Calculated properties

r2SCAN+D3(BJ) run on Ru₂CuAl₆ (C2/c), under uniaxial strain of -0.5% in the [010] direction finished: volume = 16.2 Å^3/atom
r2SCAN+rVV10 run on SrMgSb2 (Pnma) finished: E_hull = 21 meV per atom, E_coh = 3.21 eV atom⁻¹, density = 4.95 g/cm3, ΔHf (incl. SOC) = -0.868 eV atom⁻¹
DFT (PBEsol) run on WP (tungsten phosphide) (P6̄m2) finished: electron-phonon resistivity at 300 K = 9.7 μΩ cm [expt.: WP (orthorhombic MnP-type (B31), Pnma): resistivity = 40 μΩ cm (single crystal, 295 K, four-probe resistivity)]
HSE06 hybrid DFT run on NbHSeS (R3m) finished: computed energy gap = 2.12 eV
r2SCAN meta-GGA run on ZrPd₅Al₄ (P4/mmm) finished: electronic density of states at the Fermi level N(EF) = 0.42 per eV per atom
r2SCAN meta-GGA run on Ba2NiFe2O6 (Cmce) finished: magnetic moment = 0.00 μB per atom
r2SCAN+rVV10 run on NaTlBeF₄ (P2₁/m) finished: mean atoms-in-molecules (AIM) basin volume for Na = 7.8 Å³, mean atoms-in-molecules (AIM) basin volume for Tl = 27.7 Å³, mean atoms-in-molecules (AIM) basin volume for Be = 1.3 Å³, mean atoms-in-molecules (AIM) basin volume for F = 14.7 Å³
r2SCAN+rVV10 run on Na3AmBr6 (R3) finished: valence-band hole effective mass within the ab plane = 12 mₑ, c-axis hole effective mass = 6.2 mₑ
r2SCAN meta-GGA run on Sr₃Pd₂Au₂Si₄ (Immm) finished: Drude plasma energy ħΩ_p = 3.80 eV, r.m.s. Fermi speed = 4.84 ×10⁵ m/s, ρλ = 17.9 ×10⁻¹⁶ Ω m², minimum unscreened plasma frequency = 2.13 eV, largest intraband plasma frequency = 4.53 eV, ρλ product along the best axis = 13.3 ×10⁻¹⁶ Ω m²
r2SCAN+U run on BiNi2ScO6 (R3) finished: 15 component of the elastic stiffness tensor in Voigt notation = 0.0 GPa
PBEsol+DMFT run on Co₄Ni₄N (I4/mmm), under uniaxial strain of +1.2% in the [001] direction finished: max. long-lived d moment (PM state) = 0.758 Bohr magnetons, instantaneous d-shell moment (maximum over sites) = 1.597 Bohr magnetons, ratio of the quasiparticle effective mass to the band mass = 2.438
r2SCAN meta-GGA run on MnFeGa₂ (P4/mmm) finished: volume = 13.4 Å^3/atom
r2SCAN shifted to the HSE06 gap run on Na₃PaPu₂N₆ (C2/m) finished: computed onset energy in excess of the band gap Eg = 0.00 eV, optical absorption edge at 10 μm⁻¹ (direct transitions only) = 1.37 eV, theoretical maximum power conversion efficiency of a 0.5 μm thick solar cell from direct absorption = 33.6 %
r2SCAN+rVV10 with HSE06 band edges run on ZnIn₂Se₂S₂ (P1), Va_S, at (0.62, 0.09, 0.75), Wyckoff 1a finished: zero-phonon transition energy for electron capture by the q = +2 defect = 1.30 eV, structural relaxation energy after a defect of charge +2 captures an electron = 1.19 eV, mean energy of the phonons coupled to electron capture by a center of charge +2 = 12 meV, lower bound on the Huang–Rhys factor S for electron capture in charge state +2 = 102.7, classical electron capture barrier for charge state +2 = 0.00 eV
r2SCAN+rVV10 run on CH₆F₆N₃P (R3̄m) finished: 11 component of the elastic stiffness tensor in Voigt notation = 59.7 GPa, 12 component of the elastic stiffness tensor in Voigt notation = 23.2 GPa, 13 component of the elastic stiffness tensor in Voigt notation = 8.0 GPa, 33 component of the elastic stiffness tensor in Voigt notation = 25.3 GPa, 44 component of the elastic stiffness tensor in Voigt notation = 3.4 GPa, 14 component of the elastic stiffness tensor in Voigt notation = 1.6 GPa
r2SCAN+rVV10 shifted to the HSE06 gap run on C₆H₁₅Cl₃N₃P₃ (P1̄) finished: optical absorption edge at 1 μm⁻¹ (direct transitions only) = 4.18 eV, computed onset energy in excess of the band gap Eg = 0.00 eV, optical absorption edge at 10 μm⁻¹ (direct transitions only) = 4.22 eV, direct contribution to the absorption coefficient at 589 nm = 0.00 per μm, theoretical maximum power conversion efficiency of a 0.5 μm thick solar cell from direct absorption = 0.0 %